First-principles data

Formula & Space group & System & observed & Theory & Remark & Mean atomic volume [Å^3/atom] \\
\hline
Sr5CaCd4 & P4/mmm & +2% biaxial strain in the (001) plane & - & r2SCAN & - & 37 \\
AlGeAs & P3m1 & - & - & r2SCAN & - & 23 \\
AlNi$_3$Li$_2$O$_6$ & C2 & - & - & r²SCAN+U & - & 9 \\
AlTlOS & Pca2$_1$ & - & - & r²SCAN+rVV10 & - & 20 \\
Sr3Ga3Al8 & Immm & - & - & r2SCAN & - & 22 \\
antiperovskite AlLa$_3$C & - & - & - & r2SCAN & - & 28 \\
WLa$_2$Te$_6$O$_{18}$ & P3c1 & - & - & r²SCAN+rVV10 & - & 15 \\
PtTiNb$_6$ & Pm$\bar{3}$ & - & - & PBEsol & - & 17 \\
rock-salt BaSe & Fm$\bar{3}$m & - & volume = 35.94 Å³/atom (diffraction) & PBEsol & - & 35 \\
ZrCo$_2$Ge$_2$ & I4/mmm & - & - & BEEF-vdW & - & 15 \\
C$_{18}$H$_{12}$Br$_2$F$_4$N$_2$ & P$\bar{1}$ & - & volume = 11.83 Å³/atom (100 K, diffraction) & r²SCAN+rVV10 & - & 11 \\
GaIn$_4$As$_3$Sb$_2$ & Cm & - & - & PBEsol & - & 29 \\
Rh$_2$Ni$_3$ & I4/mmm & - & - & r2SCAN & - & 12 \\
WMnSr$_2$O$_6$ & P2$_1$/c & (100)-plane biaxial strain: +1.6% & unstrained WMnSr2O6 (P21/c): volume = 12.92 Å³/atom (diffraction) & r2SCAN & not the ground state & 13 \\
In$_2$Al$_2$PAsSb$_2$ & Fmm2 & +2% axial strain in the [100] direction & - & r²SCAN+D3(BJ) & - & 28 \\
CB$_4$Cl$_6$O & R3m & - & volume = 22.69 Å³/atom (292 K, diffraction) & r²SCAN+D4 & - & 21 \\
Ba2La2TiNb2O12 & R-3 & - & - & r2SCAN & - & 14 \\
In$_7$As$_2$Sb$_5$ & R3m & +1.5% axial strain in the [11$\bar{2}$0] direction & - & r2SCAN & - & 34 \\
Na2CdUS4 & P2/m & - & - & r2SCAN & - & 22 \\
ThSr$_2$O$_4$ & Pbam & - & - & r2SCAN & - & 17 \\
Y4Co2Cu & Cm & - & - & r2SCAN & - & 23 \\
RbNaN4 & I41/amd & - & - & r2SCAN & - & 17 \\
GaCa$_3$As$_3$ & P6$_3$/m & - & - & r²SCAN+rVV10 & - & 28 \\
GaZn$_2$S$_3$I & Pnma & - & - & HSE06+D3 & - & 23 \\